Calculated properties

Experiment gives SnSe2 (P-3m1) a volume of 25.64 Å³/atom (diffraction). According to PBEsol+D3(BJ), 4H-SnSe₂ (remark: doubtful: it relaxed to a cell whose proportions differ from the given one's by over 8%) has a volume per atom of 24 Å³/atom.
According to r2SCAN, of the electrons alone, at long wavelengths, CuGaGeS₄ (#82) has a birefringence of 0.058 and a refractive index (RI) of 2.656.
According to HSE, ordered GaP₀.₅As₀.₂₅Sb₀.₂₅ (#156) has a calculated VBM–CBM gap of 0.3 eV.
According to RPA@PBEsol, TaCoRh₂ (#123) (remark: doubtful: it includes the strain energy of another functional's geometry) has an E_f of -0.4 eV atom⁻¹.